Simulation summary

When Ge2SiO6 (C2, no. 5) (compare: mixture) is calculated with RPBE against the same mixture, the RPBE energy relative to the mixture of competing phases is -43 meV per atom.
We ran r2SCAN+D4 on P4N2H4S4 (P1, no. 1) and found that its volume per atom is 17.3 Å3/atom.
We ran DFT-PBEsol on Mn2Cu3 (C2/m) (+3% biaxial strain in the (001) plane) and found that its DOS within ~0.2 eV of EF is 0.713 states/eV per atom, its spin polarisation near the Fermi level is -30.24 %, its maximum local spin moment is 3.127 μ_B, its elastic strain energy is 8.430 meV per atom and its average in-plane stress (σxx + σyy)/2 (tensile > 0) is 3.543 GPa.
When GaAlLu2O6 (R3, no. 146) is calculated with MACE-MPA-0 (machine-learned potential), the Hill shear modulus is 76.76 GPa, the Hill-averaged Young's modulus is 196.7 GPa, the largest normal-mode wavenumber at the simulation cell's Brillouin-zone center is 657.0 1/cm and the LuAlO3–LuGaO3 mixing energy (R3c endmembers as reference) is 7.687 meV per atom.
When NiSbTe (P3m1, no. 156) is calculated with r2SCAN+rVV10, the mean absorption cross section per unit volume of a small sphere in water at wavelengths from 700 to 1350 nm is 4.6 μm² per μm³ and the mean absorption cross section per unit volume of a small sphere in water at wavelengths from 400 to 700 nm is 15.1 μm² per μm³.
When alpha-WO3 (P4/nmm, no. 129) is calculated with r2SCAN+D4 with independent particles and HSE06's gap, the polarization-dependent absorption edge shift is 1.36 eV.
When zinc-blende InP (+1.5% biaxial strain parallel to (001), zero out-of-plane strain) is calculated with PET-OMat-S+D3(BJ) (machine-learned potential), the elastic strain energy is 4.878 meV per atom and the average in-plane stress (σxx + σyy)/2 (tensile > 0) is 1.966 GPa.
When Li2SiP2 (I-42d, no. 122) is calculated with DFT-r2SCAN, the mass per unit volume is 1.96 g/cm3 and the atomisation energy per atom is 3.50 eV per atom.
When lonsdaleite Si (+1.5% uniaxial deformation along [11-20]) is calculated with MS2, the elastic strain energy is 2.536 meV per atom and the uniaxial stress (tension positive) is 2.720 GPa.
We ran r2SCAN with independent particles and HSE06's gap on YLiS2 (R-3m, no. 166) and found that its independent-particle electronic dielectric constant is 5.28, its Abbe number Vd is 15.9, its polarization-dependent absorption edge shift is 0.00 eV, its maximum theoretical power conversion efficiency (PCE) of a solar absorber layer 500 nm thick is 0.0 % and its α at λ = 589 nm is 0.00 per μm.
When Mo3VO6 (Pc, no. 7) (element: Mo) is calculated with PBEsol+U+V, the mean U_LR is 4.56 eV, the mean linear-response V (metal–ligand) is 0.96 eV and the d-orbital contribution to the valence band maximum from PBEsol+U+V is 63 %.
When NbI3Br (Cm, no. 8) is calculated with DFT-HSE06, the calculated direct gap Eg^dir is 1.37 eV.
We ran DFT-PBE on a (0001)-oriented Pa3CsAs4 surface (R-3m, no. 166) and found that its E_surf is 0.32 J/m2.
When a (1 1 0)-oriented D03 W3Ta surface (9.0 Å thick) is calculated with PET-OMAD-S (machine-learned potential), the E_surf is 3.33 J/m2.
We ran DFT-r2SCAN on Hf3H2F10 (P-1, no. 2) and found that its static relative permittivity is 11.7.
When AuSiSb (Cc, no. 9) is calculated with r2SCAN with spin-orbit coupling, the valence-band-edge spin splitting calculated with r²SCAN is 40 meV, the r2SCAN spin splitting at the conduction band minimum is 45 meV and the r2SCAN VBM valley splitting is 40 meV.
We ran DFT-r2SCAN on ReFe2Ba3O9 (P63/mmc, no. 194) and found that its mass per unit volume is 7.07 g/cm3, its signed distance to the hull of all other phases (positive above) is 31 meV per atom, its atomisation energy per atom is 5.61 eV per atom and its density of states at the Fermi level is 0.20 per eV per atom.
We ran r2SCANh on NbY2NaO6 (R3, no. 146) and found that its calculated direct gap Eg^dir is 5.46 eV and its mass per unit volume is 4.83 g/cm3.
We ran DFT-PBEsol on AlBP2 (P-4m2, no. 115) and found that its calculated band-gap energy is 0.50 eV.
When In3PO4 (P63, no. 173) is calculated with DFT-HSE06, the calculated band-gap energy is 0.86 eV.
When VHfB2 (P4/mmm, no. 123) is calculated with DFT-PBEsol, the DOS within ~0.2 eV of EF is 0.376 states/eV per atom, the average band velocity magnitude at EF is 6.171 10⁵ m/s, the Hill shear modulus is 118.6 GPa, the Hill-averaged Young's modulus is 296.8 GPa, the C11 is 346.4 GPa and the C12 is 180.8 GPa.
When calcite-type ScBO3 (pressurized to 4.5 GPa) is calculated with DFT-PBEsol, the lowest zone-centre optic mode frequency (negative when imaginary) is 167.5 1/cm, the direction-averaged lattice contribution to the thermal conductivity at 300 K is 16.16 W/m-K, the lattice thermal conductivity perpendicular to the c axis at 300 K is 16.67 W/m-K, the κL,c(300 K) is 15.13 W/m-K and the average κL at 300 K (isotopically pure) is 16.28 W/m-K. Experiment gives ScBO3 (R-3c) at ambient pressure a thermal conductivity of 23 W/(m K) (along c, 300 K, absolute steady-state longitudinal heat flow).
When CsLiWO4 (F-43m) is calculated with r2SCAN+rVV10, the bulk modulus K is 40 GPa.
When anti-PbCl2-type Cs2S is calculated with DFT-PBE, the net magnetization is 0.00 μB per atom.
When SnGeSi4 (I-4m2, no. 119) (+3% equibiaxial strain in (001)) is calculated with DFT-PBEsol, the lowest zone-centre optic mode frequency (negative when imaginary) is 78.64 1/cm.
When NbHfC2 (P4/mmm, no. 123) (at the lattice parameters of TaNbC2) is calculated with DFT-r2SCAN, the electrical resistivity at 300 K is 16.5 μΩ-cm.
We ran r2SCAN+rVV10 on Zn2CoSe3·8H2O (P21, no. 4) and found that its ΔHf is -0.96 eV per atom.
We ran DFT-PBEsol on ordered NaI0.25Br0.75 (Pm-3m, no. 221) and found that its mass per unit volume is 3.398 g/cm3, its average nearest-neighbor distance is 3.037 angstrom, its length of lattice vector a is 6.074 angstrom, its I–neighbour distance averaged over the 6 closest atoms is 3.037 angstrom and its Br–neighbour distance averaged over the 6 closest atoms is 3.037 angstrom.
We ran DFT-PBEsol on SbO2 (Fm-3m, no. 225) and found that its ΔHf is -1.06 eV per atom. In the lab, Sb2O4 (phase not stated) shows a formation enthalpy of -213 kcal/mol (298 K).
We ran DFT-r2SCAN on NiPtInSb (P3m1) and found that its intraband plasma energy at the r2SCAN level is 5.47 eV, its line resistivity at 8 nm linewidth and 300 K (square cross-section, r2SCAN) is 15.3 μΩ-cm, its ρph(77 K) from Ziman's formula with r2SCAN is 2.17 μΩ-cm, its r2SCAN phonon-limited TCR at 300 K is 0.351 % per K, its Drude mean free time of electrons at 300 K from the r2SCAN functional is 14.1 fs and its resistivity anisotropy ρ_max/ρ_min is 8.16.
When SrSiF6 (R-3m, no. 166) is calculated with DFT-PBE, the volume per atom is 12.3 Å3/atom.
We ran DFT-PBE on WNa4O5 (C2/m, no. 12) and found that its mass per unit volume is 4.75 g/cm3, its signed distance to the hull of all other phases (positive above) is 6 meV per atom and its atomisation energy per atom is 4.81 eV per atom.